First-principles data

* CaBi2ScO6 (#146): DFT-HSE06 theoretical VBM–CBM gap 0.74 eV
* NbIrCo (P63/mmc), at 8 GPa: r²SCAN+SOC theoretical VBM–CBM gap 0.00 eV
* FePd3 (#194): DFT-r2SCAN theoretical VBM–CBM gap 0.00 eV [lab value: FePd3 (Pm-3m): band gap 0 eV (a metal, no gap)]
* Tb(OH)2Cl (P21/m): DFT-HSE06 (remark: 4f levels left out) theoretical VBM–CBM gap 6.22 eV
* K3TbCl6 (P21/c): DFT-HSE06 (remark: 4f levels left out) theoretical VBM–CBM gap 6.94 eV
* In3PAs2 (#44): BLYP+D3(BJ) theoretical VBM–CBM gap 0.00 eV [lab value: In3PAs2 (alloy, F-43m): band gap 0.7 eV (0 K, transmission edge and photoluminescence)]
* Ba4CuAuAs2 (#129), 2/2 superlattice: DFT-PBEsol (remark: doubtful: the k-points may have missed a band edge, or a crossing of bands) theoretical VBM–CBM gap 0.38 eV
* CaPt2Ga2(100) (#129), 8.2 Å thick film: vdW-DF3-opt2 theoretical VBM–CBM gap 0.00 eV
* Sr2CaAu6 (#191): DFT-HSE06 theoretical VBM–CBM gap 0.00 eV
* NiCo2Ge2 (#127), under an applied pressure of 5 GPa: SG4 theoretical VBM–CBM gap 0.00 eV
* Cs2Al2P2S (C2/m): DFT-PBEsol theoretical VBM–CBM gap 1.74 eV
* CrMnPt4Al2 (P4/mmm), on the lattice of CrMnRh4Al2: DFT-HSE06 theoretical VBM–CBM gap 0.00 eV
* Ca3GeN3 (#148): DFT-HSE06 theoretical VBM–CBM gap 1.26 eV
* Ba4GaBr3 (#13): DFT-HSE06 theoretical VBM–CBM gap 0.00 eV
* Gd0.75La1.25Sn2O7 (Fd-3m), random alloy: DFT-HSE06 theoretical VBM–CBM gap 4.45 eV
* Cs3Er5P6S24 (Cc): HSEsol (remark: 4f levels left out) theoretical VBM–CBM gap 3.26 eV
* Lu4BiTa11O36 (P-1): r²SCANh theoretical VBM–CBM gap 3.40 eV
* Nb9Te2S3 (#11): DFT-HSE06 theoretical VBM–CBM gap 0.00 eV
* LiNbCl6 (lithium hexachloroniobate) (#148): r²SCAN+rVV10 theoretical VBM–CBM gap 2.36 eV
* Bi2CoFeO6 (#99): DFT-HSE06 theoretical VBM–CBM gap 2.66 eV
* wüstite (iron(II) oxide): DFT (LDA) theoretical VBM–CBM gap 0.00 eV
* Zr2NbAg, (110) film, about 7 Å thick, with Li for the outermost Ag: DFT-HSE06 theoretical VBM–CBM gap 0.00 eV
* GaAl6N3As4 (C2/m): DFT-HSE06 theoretical VBM–CBM gap 0.00 eV
* Co4PdNi (P-6m2), (11-20) surface, 5.1 Å film: DFT-PBEsol theoretical VBM–CBM gap 0.00 eV
* Ca2CrO4 (#33): r²SCAN+U theoretical VBM–CBM gap 1.97 eV
* Ti6ZnAs2 (#189): DFT-HSE06 theoretical VBM–CBM gap 0.00 eV
* ZrS1.872O0.128 (P-3m1), random alloy: DFT-HSE06 theoretical VBM–CBM gap 1.82 eV
* AcGaO3 (#221): DFT-r2SCAN theoretical VBM–CBM gap 3.92 eV
* SrHf(AsO4)2 (#12): DFT-HSE06 theoretical VBM–CBM gap 5.87 eV
* ordered Hf0.5Zr0.5S0.25Se1.75 (#156), (0001) in-plane biaxial strain of +1.5%: DFT-HSE06 theoretical VBM–CBM gap 1.14 eV
* Na3NpSb2Se6 (C2/m): DFT-HSE06 theoretical VBM–CBM gap 1.99 eV
* Hf2SnO6 (P42/mnm): DFT-HSE06 theoretical VBM–CBM gap 4.71 eV